{"compound": "B2 rhodium aluminide", "experiment": "formation enthalpy = -212.7 kJ/mol (powder, direct synthesis calorimetry)", "method": "OFR2", "formation energy per atom [eV/atom]": -1.08}
{"compound": "trigonal Ru2Sr4O9", "space_group": "P321, no. 150", "method": "DFT (r2SCAN)", "magnetization M [μB/atom]": 0.00}
{"compound": "cubic Be5Co", "space_group": "F-43m, no. 216", "method": "r2SCAN with spin–orbit coupling", "orbital contribution to the Co magnetic moment with spins oriented along the a axis [Bohr magnetons]": 0.014}
{"compound": "periclase (magnesia)", "system": "Sc at the Mg position", "method": "DFT (r2SCAN)", "(+1/0) defect level above the top of the valence band [eV]": 5.56}
{"compound": "hexagonal Zn5Pr", "space_group": "P6/mmm, no. 191", "method": "DFT (r2SCAN)", "Drude plasma energy ħΩ_p [eV]": 4.29, "RMS Fermi velocity [×10⁵ m/s]": 6.05, "ρλ [×10⁻¹⁶ Ω m²]": 17.4, "min. plasma freq. [eV]": 3.99, "max. plasma freq. [eV]": 4.83, "figure of merit ρλ along the optimal transport axis [×10⁻¹⁶ Ω m²]": 14.5}
{"compound": "LaZr2F11", "space_group": "Ibam", "method": "hybrid DFT (HSE06)", "calculated minimum direct band gap [eV]": 8.32, "calculated band gap with SOC [eV]": 8.29}
{"compound": "Ag4TeO5", "space_group": "I-4m2", "method": "DFT (r2SCAN)", "formation energy per atom [eV/atom]": -0.50}
{"compound": "LaPaC2", "space_group": "R-3m", "method": "DFT (r2SCAN)", "shear modulus G [GPa]": 59, "modulus of elasticity [GPa]": 153}
{"compound": "scheelite strontium tungstate", "system": "O vacancy, in the growth that favours it most", "method": "r2SCAN with HSE06 band edges", "remark": "further charges may be stable", "formation energy in the +2 charge state with the Fermi level at the valence band maximum [eV]": -3.85, "formation energy in the +1 charge state with the Fermi level at the valence band maximum [eV]": -1.43, "formation energy in the 0 charge state with the Fermi level at the valence band maximum [eV]": 2.02}
{"compound": "tetragonal AlNaSiSe4", "space_group": "I-4, no. 82", "method": "HSE12", "lowest optical-branch frequency at the BZ center (negative for an imaginary mode) [cm^-1]": 63.79}
{"compound": "orthorhombic Cr2TiB4", "space_group": "Immm, no. 71", "method": "DFT (r2SCAN)", "magnetization M [μB/atom]": 0.00}
{"compound": "trigonal Pt3SSe5", "space_group": "P3m1, no. 156", "method": "optPBE-vdW", "formation energy per atom [eV/atom]": -0.38}
{"compound": "tetragonal Ga3Ru4Ta", "space_group": "I4/mmm, no. 139", "method": "DFT (r2SCAN)", "unscreened free-electron (Drude) plasma energy [eV]": 4.77, "lowest principal unscreened plasma frequency [eV]": 4.33, "energy of the lowest-lying plasmon [eV]": 21.98, "solar absorptance at zero transmittance [%]": 51, "VLT (10 nm film) [%]": 27, "width of the hyperbolic frequency range [eV]": 0.00}
{"compound": "FeNbTe2", "space_group": "P21/c", "method": "r2SCAN+rVV10", "formation energy per atom [eV/atom]": -0.36}
{"compound": "tetragonal MoY2O2", "space_group": "I4/mmm, no. 139", "method": "DFT (PBEsol)", "density [g/cm³]": 5.569, "mean nearest-neighbour (NN) spacing [Å]": 2.445, "a [Å]": 3.849, "lattice parameter c [Å]": 12.31, "mean bond length at the Y site for 4-fold coordination [Å]": 2.214}
{"compound": "tetragonal In2Ba4Te2Se5", "space_group": "P4/mbm, no. 127", "system": "Mg at the In position", "method": "r2SCAN+rVV10 with HSE06 band edges", "remark": "further charges may be stable", "ZPL (e⁻ capture at q = 0) [eV]": 2.26, "reorganisation energy λ for electron capture by a centre of charge 0 [eV]": 0.46, "average phonon energy for electron capture in charge state 0 [meV]": 15, "lower-bound Huang-Rhys factor for capture of an electron by the defect with charge 0": 29.5, "classical NMP barrier (e⁻ capture, initial charge state 0) [eV]": 1.78, "luminescence band maximum for radiative capture of an electron by the defect with charge 0 [eV]": 1.80}
{"compound": "tetragonal Zn5Mn", "space_group": "P4/mmm, no. 123", "method": "r2SCAN with spin–orbit coupling", "net spin magnetization [T]": 0.47}
{"compound": "rhombohedral CaSbO3", "space_group": "R3, no. 146", "system": "121Sb Mössbauer effect", "method": "DFT (r2SCAN)", "⟨δ⟩ relative to InSb [mm/s]": -0.96}
{"compound": "P63mc AlN(11-20) on Pna21 MgSiN2(010)", "method": "r2SCAN+rVV10 with HSE06 band edges", "valence band offset ΔE_v (positive if lower in MgSiN2) [eV]": 0.164, "conduction band offset ΔE_c (positive if lower in MgSiN2) [eV]": 0.220}
{"compound": "P6/mmm AlB2(10-11) on P4/nmm AgLaOS(102)", "method": "r2SCAN+rVV10 with HSE06 band edges", "remark": "this method failed a lab check: a barrier's change between two metals on one substrate", "E_c − E_F at the interface [eV]": 0.41, "E_F − E_v at the interface [eV]": 1.98}
{"compound": "cubic RuCrTa2", "space_group": "Fm-3m, no. 225", "method": "DFT (LDA)", "calculated E_gap [eV]": 0.00}
{"compound": "triclinic C10H4O4Pb", "space_group": "P-1, no. 2", "method": "r2SCAN with spin–orbit coupling", "r2SCAN+SOC band gap [eV]": 3.06}
{"compound": "K4Pu2Br9", "space_group": "P-3c1", "method": "r2SCAN+U", "on-site magnetic moment m_Pu [Bohr magnetons]": 5.19}
{"compound": "triclinic Pd3CoMoP5", "space_group": "P1, no. 1", "method": "r2SCAN+rVV10", "calculated E_gap [eV]": 0.00}
{"compound": "Ti5Nb", "space_group": "Amm2", "method": "DFT (r2SCAN)", "density [g/cm³]": 5.24}
{"compound": "triclinic ordered Hf0.75Zr0.25O2", "space_group": "P-1, no. 2", "system": "Al at the Hf position, site 2i at 0.22 0.21 0.98", "method": "hybrid DFT (HSE06)", "(+1/−1) defect level above the top of the valence band [eV]": 1.00, "(+1/−1) defect level below the bottom of the conduction band [eV]": 4.51}
{"compound": "monoclinic Mg5Ag4Na6Si5O20", "space_group": "Pc, no. 7", "method": "hybrid DFT (HSE06)", "calculated minimum direct band gap [eV]": 3.46}
{"compound": "BaGeF6(01-12) [R-3m] deposited on P2O5(100) [Pnma]", "method": "r2SCAN+rVV10", "work of separation [J/m2]": 0.43, "shortest interatomic distance across the interface [Å]": 2.60, "interface dipole potential step ΔV [eV]": -0.10}
{"compound": "orthorhombic GaBi3S6", "space_group": "Cmc21, no. 36", "system": "(130)-oriented surface, outermost layer S, subsurface BiS, from the bulk band edges", "method": "hybrid DFT (HSE06)", "conduction band minimum below the vacuum level [eV]": 4.01}
{"compound": "rhombohedral Al8Mn5", "system": "at 300 K", "method": "DFT (r2SCAN)", "remark": "metallic, and in good metals electrons carry most of the heat; the lattice part leaves out scattering by electrons, so may be too high", "lattice thermal conductivity along the a axis [W m-1 K-1]": 2.6, "lattice contribution to the b-axis thermal conductivity [W m-1 K-1]": 2.6, "lattice thermal conductivity κ_l in the c direction [W m-1 K-1]": 2.6}
{"compound": "orthorhombic Re2TaB", "space_group": "Pnma, no. 62", "method": "Meep, on r2SCAN", "extinction ratio of the wire grid at 365 nm [dB]": 45.5, "wire-grid transmittance T at λ = 365 nm [%]": 61}
{"compound": "Fe2Ga2Ge3", "space_group": "Pnma", "method": "DFT (r2SCAN)", "cell volume per atom [Å³/atom]": 15.6}